First-principles data

CsPb$_3$Br$_7$ in C2/m was studied in r²SCAN+rVV10, where its single-crystal elastic constant C11 equals 29.7 GPa, its single-crystal elastic constant C12 equals 17.3 GPa, its single-crystal elastic constant C13 equals 18.0 GPa, its single-crystal elastic constant C22 equals 63.9 GPa, its single-crystal elastic constant C23 equals 19.8 GPa and its single-crystal elastic constant C33 equals 34.8 GPa.
Within r²SCAN+rVV10 shifted to the HSE06 gap, Ge$_2$SiS$_4$ in P2$_1$/c is found to have an E$_{onset}$ (direct absorption, α = 1/μm) of 3.23 eV, a calculated offset of the absorption onset above the band gap of 0.18 eV, an E$_{onset}$ (direct absorption, α = 10/μm) of 3.51 eV, a direct optical absorption coefficient α at λ = 589 nm of 0.00 per μm and a theoretical maximum power conversion efficiency of a 0.5 μm thick solar cell from direct absorption of 2.6 %.
Electrons in Rb2LiAsO4 in Cmc21 was studied in HSE06 + SOC, where its 600 K Seebeck coefficient when doped to 1e+18 carriers per cubic centimeter equals -481 uV/K, its 600 K Seebeck coefficient when doped to 1e+19 carriers per cubic centimeter equals -286 uV/K and its 600 K Seebeck coefficient when doped to 1e+20 carriers per cubic centimeter equals -115 uV/K.
Within r²SCAN, intrinsic part, bands filled at 300 K, Hf$_2$ZrO in Cc is found to have a collinear spin Hall conductivity from r2SCAN with spins parallel to the spin current of 135 ħ/e S/cm and a spin Hall conductivity (r2SCAN) of -232 ħ/e S/cm.
Within r²SCAN+rVV10, ZnSnAs$_2$ in P$\bar{4}$m2 is found to have a volume per atom of 24.9 Å³/atom. As measured, ZnSnAs2 (I-42d) has a volume of 25.04 Å³/atom (diffraction).
Within r²SCAN with the gap of HSE06, with independent particles, ordered Sn$_{0.125}$Ge$_{0.375}$Si$_{0.5}$ in I$\bar{4}$2m is found to have a thin-film extinction coefficient (k) at λ = 365 nm of 2.01 and a film RI at 365 nm of 4.57.
Sr$_5$Bi$_2$O$_2$ in P4/mmm (for T = 300 K) was studied in r²SCAN+rVV10, where its intragrain lattice thermal conductivity along a for a grain size of 100 nm equals 2.2 W m-1 K-1, its intragrain lattice thermal conductivity along b for a grain size of 100 nm equals 2.2 W m-1 K-1 and its κ$_L$ along c in a single 100 nm grain equals 1.6 W m-1 K-1.
Sr$_4$AlSb$_4$ in P4$_2$/nmc was studied in r²SCAN+rVV10, where its interband part of Im ε(ω) at a photon energy of 0.5 eV equals 19, its interband part of Im ε(ω) at a photon energy of 0.75 eV equals 6.9, its interband part of Im ε(ω) at a photon energy of 1 eV equals 4.9, its interband part of Im ε(ω) at a photon energy of 1.25 eV equals 1.1, its interband part of Im ε(ω) at a photon energy of 1.5 eV equals 1.7 and its interband part of Im ε(ω) at a photon energy of 2 eV equals 4.1.
K$_2$NaVO$_8$ in I$\bar{4}$2m was studied in LDA+U, where its volume per atom equals 12.1 Å³/atom.
K$_3$BiPu$_2$S$_6$ in C2/m was studied in r²SCAN+rVV10, where its average net Bader charge per K atom equals 0.80 e, its average net Bader charge per Bi atom equals 1.38 e, its average net Bader charge per Pu atom equals 1.82 e and its average net Bader charge per S atom equals -1.24 e.
SnCd$_3$SSe$_3$ in I4mm was studied in r2SCAN, where its volume per atom equals 23.4 Å³/atom.
PtPbF$_6$ in R$\bar{3}$ was studied in r2SCAN, where its formation enthalpy equals -1.97 eV atom⁻¹.